formula	space group	system	theory	remark	result	lab value
CsRh₂Si₂	I4/mmm, tetragonal	-	r2SCAN	-	ΔE_f -0.57 eV/atom	-
L12 Pt₃Sn	-	-	PBE	-	calculated band-gap energy 0.00 eV	-
Li3Sc4Po8	P-3m1	-	r²SCAN+rVV10	-	mass density 7.23 g/cc; decomposition energy (negative if stable) 21 meV atom⁻¹; cohesive energy per atom 3.80 eV/atom; DOS(E_F) 0.19 per eV per atom	-
LiCaBO3	P-6c2	-	r2SCAN	-	mass density 2.58 g/cc; cohesive energy per atom 5.90 eV/atom	-
V6SbN2	P312	-	PET-OMAD-S (machine-learned potential)	-	lowest zone-centre optic mode frequency (negative when imaginary) -116.2 cm-1	-
NaSrAlWO₆	F4̄3m, cubic	-	r²SCAN+rVV10	-	mass density 6.28 g/cc; decomposition energy (negative if stable) 6 meV atom⁻¹; cohesive energy per atom 6.12 eV/atom	-
PtAg3Cu4	R3m	(11-20) surface, 6.8 Å film	r2SCAN	-	WF 4.37 eV	-
Y2Co7B3	P6/mmm	-	r2SCAN	the magnetic order is undecided	largest atom-resolved magnetic moment 1.95 μB; magnetization 0.48 T; absolute spin polarisation at the Fermi level 61 %	ordered moment = 1.66 μB (for Co, Co 2c site, neutron diffraction), saturation moment per atom = 0.11 μB
silver tin diselenide (AgSnSe₂)	I4₁/amd, tetragonal	-	HSEsol	-	mass density 7.18 g/cc; decomposition energy (negative if stable) 35 meV atom⁻¹	AgSnSe2 (cubic, Fm-3m): density = 6.97 g/cm³
thallium manganese chloride (TlMnCl₃)	Imma, orthorhombic	-	r²SCAN+U+rVV10	-	total magnetic moment per atom 0.00 μB per atom	-
La2CuGaO6	C2/m	-	r2SCAN	-	decomposition energy (negative if stable) 37 meV atom⁻¹	-
ZrVP	I4/mmm, tetragonal	-	r²SCAN, from the optical spectrum	-	Drude plasma frequency 3.29 eV	-
vacancy-ordered double perovskite Cs2SnCl6	Fm-3m	-1% biaxial strain in the (001) plane	SevenNet-0 (machine-learned potential)	-	volume per atom 34.5 Å³ per atom	unstrained Cs2SnCl6 (Fm-3m): volume = 30.77 Å³/atom (diffraction)
LuZrSb	I4/mmm, tetragonal	-	r2SCAN	-	mass density 8.81 g/cc; cohesive energy per atom 5.03 eV/atom; DOS(E_F) 0.89 per eV per atom	-
tetragonal WSi2	I4/mmm	-	PBEsol	-	DOS near E_F (about ±0.2 eV) 0.087 states/eV per atom	-
Mg₂PtCd	Fm3̄m, cubic	-	PBEsol	-	mass density 8.56 g/cc; DOS(E_F) 0.29 per eV per atom	-
rubidium (Rb)	Im3̄m, cubic	-	optB88-vdW	-	DOS near E_F (about ±0.2 eV) 0.799 states/eV per atom; mean magnitude of the group velocity on the Fermi surface 7.589 10⁵ m/s	-
TlCl3	C2/m	-	a symmetry test for polarity (on r²SCAN+rVV10's structure)	-	ideal switching field 0.0 MV/cm	-
W₄SeS₇	R3m, rhombohedral	under biaxial strain of +0.5% in the (0001) plane	LDA	doubtful: the k-points may have missed a band edge, or a crossing of bands	calculated lowest direct band-gap energy E_dir 1.653 eV	-
Th₂BeAl₂Ge	Imm2, orthorhombic	-	r2SCAN	-	volume per atom 21.5 Å³ per atom	-
Na₂CuAu₃	R3̄m, rhombohedral	-	r2SCAN	-	volume per atom 18.6 Å³ per atom	-
CaAgBr₃	R3̄m, rhombohedral	-	optB86b-vdW	-	mass density 4.26 g/cc; decomposition energy (negative if stable) 21 meV atom⁻¹	-
Cs3FeWO5	Cmc21	-	r²SCAN+U	-	volume per atom 26.4 Å³ per atom	-
ReMn₃Sb₂	P4̄m2, tetragonal	-	r2SCAN	-	volume per atom 18.0 Å³ per atom	-